First-principles data

| Compound | Symmetry | Case | Theory | Remark | Volume per atom [Å³ per atom] | measured |
|---|---|---|---|---|---|---|
| HHfN | F$\bar{4}$3m, no. 216 | - | r2SCAN | - | 10 | - |
| L12 TiAl3 | Pm-3m | -0.75% biaxial strain in the (001) plane | r2SCAN | - | 15 | - |
| CsRbAg2Br6 | P4/mmm | P4/mmm order with 67% unlike pairs | r2SCAN | doubtful: the cells may differ in a second way, such as a distortion that only some of them made, so their differences needn't come from the stated change | 31 | - |
| InNbO$_{3}$ | R$\bar{3}$, no. 148 | - | r2SCAN | - | 18 | - |
| XA-type CoFe$_{2}$Si | - | +1.5% biaxial strain in the (001) plane | LDA | - | 10 | - |
| YFeInGaN4 | R3m | - | r2SCAN | - | 13 | - |
| GaAlPSb | P-4m2 | at 4.5 GPa | MS0 | - | 23 | - |
| Ga$_{2}$S$_{5}$Ti | Cmcm, no. 63 | - | r2SCAN+rVV10 | - | 22 | - |
| GeHfO$_{3}$ | Pm$\bar{3}$m, no. 221 | at 12 GPa | r2SCAN | - | 13 | - |
| MnSe$_{4}$SnZn | Imma, no. 74 | - | r2SCAN | - | 24 | - |
| As$_{2}$GaIn$_{3}$P$_{2}$ | Amm2, no. 38 | - | LDA | - | 25 | - |
| B$_{2}$PuRh$_{3}$ | P6/mmm, no. 191 | - | PET-OMat-S (machine-learned potential) | - | 13 | - |
| AgAlCu$_{3}$Ni$_{3}$ | R3m, no. 160 | - | HSE06 | - | 12 | - |
| ordered Sr$_{2}$Sb$_{0.75}$As$_{0.25}$ | Amm2, no. 38 | - | HSEsol | - | 35 | - |
| beta-Ga2O3 | C2/m | - | PET-OMat-S (machine-learned potential) | - | 11 | volume 10.44 Å³/atom (273 K, diffraction) |
| Cr3AlB4 | Pmmm | - | r2SCAN | - | 9 | volume 8.83 Å³/atom (diffraction) |